| Compound | Space group | System | Theory | Remark | Result | lab value |
|---|---|---|---|---|---|---|
| Na2HgSn | P63/mmc | - | r2SCAN+rVV10 | - | average volume per atom 26.5 Å³ per atom | - |
| Na₃Bi₂NpSe₆ | C2/m, #12 | - | r2SCAN+rVV10 | - | E_above_hull 0.0 meV atom⁻¹; atomization energy per atom 3.62 eV per atom; density 6.26 g/cm³; energy of formation including the spin-orbit interaction -1.082 eV per atom | - |
| Zr2Cr3Ir | R-3m | - | HSE06 | - | lowest optical-branch frequency at the BZ center (negative for an imaginary mode) 128.9 cm^-1 | - |
| PrSmO2Cl2 | P4mm | - | r2SCAN | - | CBM effective mass 0.52 m0 | - |
| Cu₂AuPSe₄ | I4̄2m, #121 | (001) surface plane, terminated by a half layer of Cu, with 2 Se beneath | r2SCAN | - | scalar surface stress ½ Tr f (positive if tensile) 0.2 N/m | - |
| CdI2-type zirconium ditelluride | - | - | r2SCAN+rVV10 | - | phonon mean-free-path at a normalised accumulated thermal conductivity of 0.5 at 300 K (Peierls–Boltzmann equation, r²SCAN) 44.2 nm; r2SCAN BTE 4ph share of heat-carrying phonon scattering at T = 300 K 5.0 % | - |
| alpha-ferric oxide | R3̄c, #167 | - | r2SCAN+U | without LO-TO splitting | top zone-centre optical mode 661 cm^-1 | highest zone-centre phonon 614 cm⁻¹ (corundum-type alpha, powder, Raman) |
| Ti4WIr5 | P4/mmm | - | r2SCAN | - | Ti 3d partial density of states at the Fermi level per eV per Ti atom 1.17; W 5d partial density of states at the Fermi level per eV per W atom 0.70; Ir 5d partial density of states at the Fermi level per eV per Ir atom 0.35 | - |
| BaErCuSe₃ | Cmcm, #63 | at 300 K | r2SCAN+rVV10 | - | upper cut-off frequency enclosing 50% of the integrated spectral thermal conductivity κ(ω) 42 cm^-1; upper cut-off frequency enclosing 90% of the integrated spectral thermal conductivity κ(ω) 99 cm^-1 | - |
| C₂₈H₃₂N₆ | P1̄, #2 | - | r2SCAN+rVV10 | - | G 4.9 GPa; modulus of elasticity 12.7 GPa; Poisson ratio 0.31; density 1.27 g/cm³; bulk modulus under hydrostatic loading 11.1 GPa; universal anisotropic index 7.0 | - |
| Ca₃Pd₆Bi₅ | Pmmn, #59 | (001) surface plane | r2SCAN | - | E_surf 0.60 J m-2 | - |
| NbMoTe₄ | Amm2, #38 | +1.6% uniaxial strain along [100], other dimensions held | HSE06 | - | computed bandgap energy 0.00 eV | - |
| SrHgSiS4 | Ama2 | - | r2SCAN+rVV10 | - | number of electrons in occupied 5d states per Hg atom 9.9; centre of gravity of the occupied Hg 5d states with respect to the top of the valence band -6.36 eV; number of electrons in occupied 3p states per Si atom 2.2; number of electrons in occupied 3p states per S atom 4.9; centre of gravity of the occupied S 3p states with respect to the top of the valence band -2.43 eV | - |
| Ba(110)/LaScO₃(100) | - | - | r2SCAN+rVV10 | this method failed a lab check: a work of adhesion's change between two substrates | W_sep 0.88 J m-2; W_ad (capped at 2γ_metal) 0.80 J m-2; equilibrium contact angle 0 ° | - |
| Pu2C3-type Y₂C₃(110) contact to tetragonal SnO₂(100) | - | - | r2SCAN+rVV10 with HSE06 band edges | this method failed a lab check: a barrier's change between two metals on one substrate | Schottky barrier height for electrons -0.48 eV; Schottky barrier height for holes 3.34 eV | - |
| IrPt4Al5 | P4/mmm | on the lattice of IrCo4Al5 | r2SCAN+rVV10 | - | computed bandgap energy 0.00 eV | - |
| Ba₃Ga₃N₅ | P1̄, #2 | - | r2SCAN + spin-orbit coupling | - | spin-splitting energy ΔE (VB) 0.00 meV; spin-splitting parameter α of the valence band 0.00 eV Å; SOC-induced conduction-band spin splitting 0.00 meV; conduction band spin splitting parameter α_c 0.00 eV Å | - |
| CoPd₆Al | P4/mmm, #123 | - | PBEsol+DMFT | not the ground state | long-time d-shell moment in the paramagnet (maximum over sites) 1.839 μB; maximum instantaneous local moment of a d shell 1.963 μB | - |
| Se₂Te | C2, #5 | - | rVV10 | doubtful: it relaxed to a cell whose proportions differ from the given one's by over 8% | computed minimum vertical band gap 0.369 eV | - |
| Zr₃ZnC | Cmcm, #63 | - | r2SCAN | - | density of states at the Fermi energy 0.62 per eV per atom | - |
| Li₇Ti₅O₁₂ | P1, #1 | - | HSE06 | - | largest sphere-integrated Ti moment magnitude 0.65 μB | - |
| Ba₂Pt₄Zn₅ | Fmmm, #69 | - | r2SCAN | - | total DOS at the Fermi energy calculated with SOC 0.25 per eV per atom | - |
| Ag₃CuRh₂O₆ | C2/m, #12 | - | r2SCAN | - | elastic stiffness C44 14.0 GPa; elastic stiffness C55 14.1 GPa; elastic stiffness C66 62.2 GPa; elastic stiffness C15 2.0 GPa; elastic stiffness C25 -2.1 GPa; elastic stiffness C35 -0.5 GPa | - |
| SrCaGaSi | Amm2 | - | r2SCAN | - | elastic stiffness C44 28.1 GPa; elastic stiffness C55 32.9 GPa; elastic stiffness C66 44.2 GPa | - |
| Cs₃K₂VF₉ | C2/m, #12 | - | HSE06 | - | computed bandgap energy 3.40 eV | - |
| KGdTe2 | R-3m | - | r2SCAN+rVV10 | - | elastic stiffness C11 62.2 GPa; elastic stiffness C12 16.4 GPa; elastic stiffness C13 19.8 GPa; elastic stiffness C33 47.5 GPa; elastic stiffness C44 22.6 GPa; elastic stiffness C14 9.5 GPa | - |
| Zn₀.₆₄₃Mg₀.₃₅₇V₂O₆ | C2/m, #12 | substitutionally disordered alloy | HSE06 | - | computed SOC-corrected band gap 3.92 eV; computed minimum direct band gap 3.96 eV; computed bandgap bowing coefficient b 0.11 eV | - |
| C49 ZrSi₂(010)/cubic MgRh₂O₄(100) junction | - | - | r2SCAN+rVV10 | - | shortest interatomic distance across the interface 1.75 Å | - |
| FeGa₂Si | P6₃/mmc, #194 | - | r2SCAN | doubtful: the cell is unstable against strain in DFT | elastic stiffness constant C11 188.2 GPa; elastic stiffness constant C12 221.0 GPa; elastic stiffness constant C13 63.37 GPa; elastic stiffness constant C33 240.1 GPa; elastic stiffness constant C44 36.63 GPa | - |
| RbAcAu2Sb2 | P-3m1 | - | r2SCAN+rVV10 | - | lightness (L*) 66; a* 12; CIELAB b* -3; colour coordinate C* (CIELAB) 12 | - |
| NiAg4Al5 | P3m1 | - | EAM (force field) | doubtful: it relaxed to a cell whose proportions differ from the given one's by over 8% | Hill shear modulus 30.24 GPa; E_Hill 82.10 GPa; elastic stiffness constant C11 153.7 GPa; elastic stiffness constant C12 84.99 GPa; elastic stiffness constant C13 61.34 GPa; elastic stiffness constant C33 145.4 GPa | - |
| BaPb2Ta2O8 | R3m | - | r2SCAN | - | E_f -2.55 eV per atom | - |